{"compound": "hexagonal U2Ir3Zn", "space_group": "P63/mmc, no. 194", "method": "r2SCAN", "average volume per atom [Å³/atom]": 17}
{"compound": "monoclinic NiTiSnS3", "space_group": "P21/m, no. 11", "method": "r2SCAN", "average volume per atom [Å³/atom]": 19}
{"compound": "hexagonal Mn3Sn", "space_group": "P63/mmc, no. 194", "method": "PBEsol, at 300 K with vibrations, on the crystal relaxed again in that", "average volume per atom [Å³/atom]": 14, "measured": "volume 15.77 Å³/atom (diffraction)"}
{"compound": "Sc5Ag4Zn", "space_group": "P4/mmm", "method": "r2SCAN-L", "average volume per atom [Å³/atom]": 20}
{"compound": "orthorhombic Cu3Sn2O5", "space_group": "Cmc21, no. 36", "method": "r2SCAN+rVV10", "average volume per atom [Å³/atom]": 12}
{"compound": "2H-SnS2", "space_group": "P-3m1", "system": "-2% uniaxial strain along [1-100]", "method": "rev-vdW-DF2", "average volume per atom [Å³/atom]": 23}
{"compound": "trigonal MnCrHfO7", "space_group": "P-31c, no. 163", "method": "r2SCAN+U+rVV10", "average volume per atom [Å³/atom]": 12}
{"compound": "orthorhombic MgTaNbO6", "space_group": "P21212, no. 18", "method": "r2SCAN", "average volume per atom [Å³/atom]": 11}
{"compound": "rhombohedral MgIn4Te4", "space_group": "R-3m, no. 166", "method": "r2SCAN+rVV10", "average volume per atom [Å³/atom]": 30}
{"compound": "Ba2Pd4Sn3Ge", "space_group": "P-4m2", "method": "r2SCAN", "average volume per atom [Å³/atom]": 24}
{"compound": "monoclinic Cu2Ga2TeS3", "space_group": "C2, no. 5", "method": "r2SCAN+rVV10", "average volume per atom [Å³/atom]": 20}
{"compound": "rhombohedral LaRh2PdGa4", "space_group": "R-3m, no. 166", "method": "r2SCAN", "average volume per atom [Å³/atom]": 18}
{"compound": "Co5Ni3Pd2", "space_group": "Amm2", "method": "SevenNet-0 (machine-learned potential)", "average volume per atom [Å³/atom]": 12}
{"compound": "cubic MoCr4Ga", "space_group": "F-43m, no. 216", "method": "r2SCAN", "average volume per atom [Å³/atom]": 13}
{"compound": "monoclinic Hf2TiN2", "space_group": "C2/m, no. 12", "method": "r2SCAN", "average volume per atom [Å³/atom]": 13}
{"compound": "hexagonal LuAuIn", "space_group": "P-62m, no. 189", "method": "r2SCAN", "average volume per atom [Å³/atom]": 22}
{"compound": "cubic HfFe", "space_group": "Pm-3m, no. 221", "method": "r2SCAN", "average volume per atom [Å³/atom]": 15}
{"compound": "tetragonal MgAg5Ga2", "space_group": "I4/mmm, no. 139", "method": "r2SCAN", "average volume per atom [Å³/atom]": 17}
{"compound": "trigonal ordered Hf0.2Ti0.8S2", "space_group": "P-3m1, no. 164", "method": "r2SCAN+D3(BJ)", "average volume per atom [Å³/atom]": 20}
{"compound": "tetragonal ordered Rb0.5Li0.5Cl", "space_group": "P4/nmm, no. 129", "system": "+2.4% uniaxial strain along [001]", "method": "r2SCAN+D3(BJ)", "average volume per atom [Å³/atom]": 26}
{"compound": "tetragonal Ti2NbCu12", "space_group": "I4/m, no. 87", "method": "r2SCAN", "average volume per atom [Å³/atom]": 12}
{"compound": "tetragonal Ba2YNbO6", "space_group": "I4/m, no. 87", "method": "r2SCAN", "average volume per atom [Å³/atom]": 15, "measured": "Ba2YNbO6 (Fm-3m): volume 14.99 Å³/atom (diffraction)"}
{"compound": "BaCaHf2O6", "space_group": "I4mm", "method": "r2SCAN+rVV10", "average volume per atom [Å³/atom]": 14}
{"compound": "cubic SrCaMgAg", "space_group": "F-43m, no. 216", "method": "r2SCAN", "average volume per atom [Å³/atom]": 30}
{"compound": "rhombohedral TlPb2InBr6", "space_group": "R3, no. 146", "method": "r2SCAN+rVV10", "average volume per atom [Å³/atom]": 37}
{"compound": "monoclinic CaLaY2Te4", "space_group": "P2/m, no. 10", "system": "+0.8% uniaxial strain along [001]", "method": "rev-vdW-DF2", "average volume per atom [Å³/atom]": 31}
{"compound": "tetragonal MgRh2In2", "space_group": "P4/mbm, no. 127", "method": "r2SCAN", "average volume per atom [Å³/atom]": 18}
{"compound": "CaBe2Ge2", "space_group": "P4/nmm", "method": "r2SCAN", "average volume per atom [Å³/atom]": 16, "measured": "volume 16.03 Å³/atom (diffraction)"}
{"compound": "rhombohedral Y2Co3Ge", "space_group": "R-3m, no. 166", "method": "r2SCAN", "average volume per atom [Å³/atom]": 15}
{"compound": "rhombohedral Ca2NiMoO6", "space_group": "R3, no. 146", "method": "r2SCAN+U", "average volume per atom [Å³/atom]": 12}
{"compound": "orthorhombic In5Al2P5As2", "space_group": "Imm2, no. 44", "method": "PBEsol", "average volume per atom [Å³/atom]": 25}
{"compound": "monoclinic CaSeO3", "space_group": "P21, no. 4", "method": "r2SCAN", "average volume per atom [Å³/atom]": 17}